First-principles data

GW (G0W0@PBE) gives antifluorite Li2Se (under 3 GPa) a calculated direct band gap of 5.471 eV.

r2SCAN+rVV10 gives BaMgGeH (space group P4/nmm) a hyperbolic window width ΔE of 0.00 eV, a C* of 8, a CIELAB L* of 61, a redness (a*) of -3, a b* component in CIE L*a*b* color space of -8 and a plasma energy (minimum over polarisation directions) of 1.76 eV.

r2SCAN gives Cs2FeCrS4 (space group C2) a mass density of 3.45 g/cm3, a decomposition energy (negative if stable) of -4 meV/atom and a cohesive energy of the solid of 3.83 eV/atom.

optB88-vdW gives γ-TiAl (space group P4/mmm) (ε_biax = +1.5% in the (001) plane) an atomic volume of 16 A^3/atom.

PET-MAD-S 1.6 (machine-learned potential) gives Pt2Si (space group I4/mmm) (-3% biaxial strain in the (001) plane) a lowest zone-center optical phonon frequency (negative if imaginary) of 116.4 cm^-1.

rev-vdW-DF2 predicts that K3ReNCl5 (space group P1) has a mass density of 3.18 g/cm3 and a decomposition energy (negative if stable) of 96 meV/atom.

r2SCAN predicts that 2H-WS2 (space group P6_3/mmc) has an ε_elec from r2SCAN of 9.43. When WS2 (3R, R3m) is measured, the electronic permittivity is 19 (in the basal plane, 298 K, derived from reflectance at 0.83 um).

QSGW with the vertex gives zinc-blende BP (space group F-43m) an Eg (QSGW with vertex corrections) of 2.25 eV and a minimum direct band gap from QSGW with vertex corrections of 4.61 eV. Measurements on it find a band gap of 2.0 eV (adamantine, 300 K). Measurements on BP (F-43m) find a smallest direct gap of 4.25 eV (film, photo- and electroreflectance).

r2SCAN predicts that VCrNi2Si2 (space group P2_1/m) has a maximum local magnetic moment of 2.94 Bohr magnetons, a magnetization of 0.00 T, an absolute value of the spin polarization at EF of 0.0 % and a ferromagnetic stabilization energy relative to the lowest competing magnetic order of -67 meV per magnetic atom.

r2SCAN+rVV10 gives YInTe2 (space group R3m) a mass density of 5.66 g/cm3, a decomposition energy (negative if stable) of 42 meV/atom and a cohesive energy of the solid of 4.12 eV/atom.

the Bethe-Salpeter equation (on r2SCAN's bands) predicts that LiNbWO6 (space group R3) has a S1 exciton binding energy (BSE) of 0.742 eV, a splitting between the lowest singlet and the lowest bright exciton of 145 meV, a total oscillator strength of the first bright excitonic transition of 0.11 per nm³, an oscillator strength of the first bright exciton along its strongest polarization direction of 0.2 per nm³ and an exciton singlet–triplet splitting of 321.4 meV.

r2SCAN predicts that Cs5Cd2Tl10 (space group C2/m) has a net spin moment of 0.0 μB/atom.